hybrid DFT (HSE06) predicts that SrAg<sub>6</sub>Ge<sub>2</sub> in P4/mmm has a theoretical band gap of 0.00 eV. DD-r²SCANH with spin-orbit coupling predicts that Ra<sub>3</sub>Si<sub>4</sub>P<sub>6</sub> in P2<sub>1</sub>/m has a theoretical band gap of 1.40 eV. Measurements on CdCr2Se4 (Fd-3m) find a band gap of 1.16 eV (20 K). r²SCAN0 gives spinel cadmium chromium selenide in Fd-3m (with r2SCAN cell and atomic positions) a theoretical band gap of 2.14 eV. r²SCAN0 predicts that LiAlSi<sub>2</sub>O<sub>6</sub> in C2/c has a theoretical band gap of 8.96 eV. hybrid DFT (HSE06) gives PbMn5Cl12 in C2/m a theoretical band gap of 4.72 eV. hybrid DFT (HSE06) predicts that TiNi<sub>4</sub>S<sub>4</sub> in I-42m has a theoretical band gap of 0.00 eV. hybrid DFT (HSE06) gives PdAu8Al2 in C2/m a theoretical band gap of 0.00 eV. hybrid DFT (HSE06) predicts that CdSiAsP in I212121 has a theoretical band gap of 1.86 eV. r²SCAN+rVV10 predicts that C13H16O5 in C2 has a theoretical band gap of 4.04 eV. hybrid DFT (HSE06) gives C<sub>18</sub>H<sub>12</sub>F<sub>4</sub> in P-1 a theoretical band gap of 2.16 eV. As measured, unstrained BN (hexagonal, P63/mmc) has a band gap of 5.9 eV (direct). GFN1-xTB (tight binding) gives hexagonal boron nitride (strained +3.6% in shear between [11-20] and [0001]) a theoretical band gap of 3.96 eV. hybrid DFT (HSE06) gives C15H13Br2ClN2O3 in P-1 a theoretical band gap of 3.02 eV. DFT (r2SCAN) gives Na2LiSe3 in Cm a theoretical band gap of 1.37 eV. r²SCAN+rVV10 gives Cs3La2CeTe6 in C2/m a theoretical band gap of 1.06 eV. hybrid DFT (HSE06) predicts that Pd2As2O7 in C2/c has a theoretical band gap of 2.76 eV. hybrid DFT (HSE06) predicts that YbPo in Fm-3m has a theoretical band gap of 1.26 eV. hybrid DFT (HSE06) predicts that K<sub>3</sub>Tl<sub>3</sub>SnO<sub>8</sub> in R-3m has a theoretical band gap of 2.30 eV. hybrid DFT (HSE06) gives Ba<sub>4</sub>Li<sub>3</sub>AgSb<sub>4</sub> in Imm2 a theoretical band gap of 1.05 eV. DFT (r2SCAN) predicts that BaIrPd<sub>2</sub>In<sub>4</sub> in R-3m has a theoretical band gap of 0.00 eV. TM predicts that HfScGa<sub>4</sub> in Pmma ((2,2) superlattice) has a theoretical band gap of 0.00 eV. LDA (VWN) gives Sr<sub>2</sub>Zn<sub>3</sub>Al<sub>4</sub>Si in P-4m2 a theoretical band gap of 0.00 eV. hybrid DFT (HSE06) gives C<sub>18</sub>H<sub>24</sub>K<sub>2</sub>O<sub>8</sub>S<sub>2</sub> in P-1 a theoretical band gap of 5.13 eV. G0W0 with spin-orbit coupling gives Zn3Al2S6 in R3 a theoretical band gap of 4.27 eV. Measurements on NbReS4 (alloy, P-6m2) find an optical gap of 1.03 eV (1 layer, FTIR absorption onset). HSEsol predicts that NbReS<sub>4</sub> in P-1 (remark: doubtful) has a theoretical band gap of 0.24 eV.